First-principles data

optB88-vdW run on I6LaRb3 [C2/m, No. 12] finished: average volume per atom = 51.8 Å^3/atom
DFT (r2SCAN) run on Zn2Cd4SeTe5 [P3m1], -1.5% biaxial strain in the (0001) plane finished: average volume per atom = 31.3 Å^3/atom
r2SCAN+D3(BJ)-ATM+SOC run on AlIn5P4Sb2 [P3m1, No. 156], ε_[1-100] = +0.75%, uniaxial finished: average volume per atom = 27.5 Å^3/atom
HSE12 run on lime (CaO), -3.6% isotropic strain within the (110) plane finished: average volume per atom = 13.1 Å^3/atom [expt.: unstrained CaO (Fm-3m): volume 13.92 Å³/atom (300 K, diffraction)]
DFT (r2SCAN) run on GaHf2N [P6_3/mmc, No. 194] finished: average volume per atom = 15.4 Å^3/atom
PET-MAD-S 1.6 (machine-learned potential) run on ordered In0.4Al0.6As0.8Sb0.2 [I-4m2, No. 119] finished: average volume per atom = 26.3 Å^3/atom
DFT (r2SCAN) run on As2O7SrZn [P2_1/c, No. 14] finished: average volume per atom = 13.8 Å^3/atom
DFT (r2SCAN) run on As4Ca2Ir3 [Fmmm, No. 69] finished: average volume per atom = 19.6 Å^3/atom
r2SCAN+rVV10 run on D1a Ni4W finished: average volume per atom = 11.3 Å^3/atom [expt.: volume 11.67 Å³/atom (diffraction)]
DFT (r2SCAN) run on Au4Ga3SnSr2 [P-4m2, No. 115] finished: average volume per atom = 22.3 Å^3/atom
DFT (r2SCAN) run on ordered CoGe0.5Si0.5 [P2_1, No. 4] finished: average volume per atom = 11.2 Å^3/atom
r2SCAN+rVV10 run on Y2SiTe [R3m] finished: average volume per atom = 27.6 Å^3/atom
DFT (r2SCAN) run on In2RhSm [Cmcm, No. 63] finished: average volume per atom = 22.1 Å^3/atom [expt.: volume 21.79 Å³/atom (diffraction)]
DFT (PBEsol) run on La2SbSe [Fd-3m, No. 227], +1.2% isotropic strain within the (001) plane finished: average volume per atom = 31.0 Å^3/atom
r2SCAN+SOC run on BaCa2Al [P4/mmm] finished: average volume per atom = 38.4 Å^3/atom
HISS run on Ba2C2Te [C2/m, No. 12] finished: average volume per atom = 31.0 Å^3/atom
DFT (r2SCAN) run on GeLa2Pd [P2_1/m, No. 11] finished: average volume per atom = 27.0 Å^3/atom
DFT (r2SCAN) run on Cu5ScO4 [Pc] finished: average volume per atom = 11.5 Å^3/atom
r2SCAN+U+rVV10 run on Rb2TiCl4 [I4/mmm] finished: average volume per atom = 29.2 Å^3/atom
PET-OMat-S (machine-learned potential) run on BLaPtRh2 [P4/mmm, No. 123] finished: average volume per atom = 16.1 Å^3/atom
DFT (PBEsol) run on ordered Mg0.5Cd0.5CuO2 [Cmmm, No. 65] finished: average volume per atom = 10.2 Å^3/atom
DFT (r2SCAN) run on Cr2Ge5Ti4 [Ibam, No. 72] finished: average volume per atom = 15.1 Å^3/atom
DFT (PBEsol) run on BaCdS4Si [Ama2, No. 40] finished: average volume per atom = 25.4 Å^3/atom
HSE06+D3 run on C14H10N4O4 [P-1, No. 2] finished: average volume per atom = 10.5 Å^3/atom [expt.: volume 10.53 Å³/atom (298 K, diffraction)]
DFT (r2SCAN) run on CGa4N3Ti8 [P-3m1, No. 164] finished: average volume per atom = 13.1 Å^3/atom
DFT (r2SCAN) run on AsNb3Se3 [P6_3/m, No. 176] finished: average volume per atom = 21.8 Å^3/atom
MACE-MPA-0 (machine-learned potential) run on LaBiFe2O6 [Pmn21] finished: average volume per atom = 12.6 Å^3/atom
r2SCAN+U run on CuMnO6Os [P-31c, No. 163] finished: average volume per atom = 10.2 Å^3/atom
r2SCAN+rVV10 run on As2CsRb2 [C2/m, No. 12] finished: average volume per atom = 37.0 Å^3/atom
PET-OMat-S (machine-learned potential) run on IrNi2PtSc2 [C2/c, No. 15] finished: average volume per atom = 15.4 Å^3/atom
hybrid DFT (HSE06) run on BiOSbSr4 [I4mm, No. 107] finished: average volume per atom = 31.4 Å^3/atom
r2SCAN+rVV10 run on BaPtS2 [Cmcm, No. 63] finished: average volume per atom = 25.4 Å^3/atom